We ran rMS-RPBEl on tetragonal RuIn<sub>3</sub> in P4<sub>2</sub>/mnm (ε_[110] = +2.4%, uniaxial) and found that its volume is 22.8 Å3/atom.

We ran r2SCAN meta-GGA on orthorhombic SrCaSn in Pnma and found that its volume is 35.0 Å3/atom. Experimentally, it has a volume of 35.12 Å³/atom (diffraction).

When tetragonal Cu<sub>5</sub>Co<sub>3</sub>PtNi in P4mm is calculated with DFT (PBEsol), the volume is 11.5 Å3/atom.

When tetragonal Hg<sub>4</sub>CdS<sub>3</sub>Se<sub>2</sub> in I4mm is calculated with MS0, the volume is 22.0 Å3/atom.

We ran vdW-DF-cx on tetragonal SrCa<sub>3</sub>Mg<sub>4</sub> in P4/mmm and found that its volume is 31.8 Å3/atom.

When fcc silver is calculated with optB86b-vdW, the volume is 17.2 Å3/atom. Experiment gives it a volume of 17.05 Å³/atom (293 K, diffraction).

We ran r2SCAN meta-GGA on Cr5Te4Se4 in C2/m and found that its volume is 22.9 Å3/atom.

We ran SevenNet-l3i5 (machine-learned potential) on monoclinic Zr<sub>5</sub>TaRu<sub>8</sub>Ga<sub>2</sub> in P2/m and found that its volume is 16.6 Å3/atom.

We ran DFT (PBEsol) on Bi2GeO5 in Cmc21 and found that its volume is 14.4 Å3/atom. When Bi2GeO5 (Cmc21) is measured, the volume is 14.46 Å³/atom (diffraction).

We ran DFT (PBEsol) on Ga3Al2As4Sb in R3m and found that its volume is 24.0 Å3/atom.

We ran r2SCAN meta-GGA on trigonal TbDyO<sub>2</sub>Se in P3m1 and found that its volume is 17.4 Å3/atom.

When HT-TiPtGe in Pnma (-1.5% biaxial strain in the (001) plane) is calculated with DFT (PBEsol), the volume is 15.0 Å3/atom.

When tetragonal TaV<sub>5</sub>Rh<sub>2</sub> in P-4m2 is calculated with r2SCAN meta-GGA, the volume is 14.0 Å3/atom.

When monoclinic Sr<sub>5</sub>SnS<sub>6</sub> in C2/m is calculated with r2SCAN+rVV10, the volume is 26.9 Å3/atom.

We ran DFT (PBEsol) on tetragonal Ca<sub>2</sub>IrCdC in P4/mmm and found that its volume is 19.9 Å3/atom.

When Rh5PtAl6 in Cmmm is calculated with HSE06 hybrid DFT, the volume is 13.3 Å3/atom.

When orthorhombic Ca<sub>4</sub>NiAg<sub>3</sub> in Pmm2 is calculated with PET-OMat-S (machine-learned potential), the volume is 25.9 Å3/atom.

When chalcopyrite CuBSe<sub>2</sub> in I-42d (ε_[110] = -1.5%, uniaxial) is calculated with r2SCAN meta-GGA, the volume is 16.8 Å3/atom.

We ran r2SCAN meta-GGA on rhombohedral Au<sub>2</sub>GeTe in R-3m and found that its volume is 21.5 Å3/atom.

We ran r2SCAN meta-GGA on Cu3AsSe4 in P-43m (-1% uniaxial strain along [001]) and found that its volume is 21.4 Å3/atom.

We ran r2SCAN meta-GGA on tetragonal Au<sub>2</sub>CdGeTe<sub>4</sub> in I-42m and found that its volume is 31.6 Å3/atom.

When CoIr2Ga3 in P4/mmm is calculated with r2SCAN meta-GGA, the volume is 13.2 Å3/atom.

When tetragonal AgSn<sub>4</sub>Se<sub>5</sub> in I4/m is calculated with r2SCAN+rVV10, the volume is 25.1 Å3/atom.

When tetragonal C<sub>16</sub>H<sub>4</sub>AgCl<sub>4</sub>N<sub>8</sub> in I4<sub>1</sub>/a is calculated with r2SCAN+rVV10, the volume is 13.6 Å3/atom.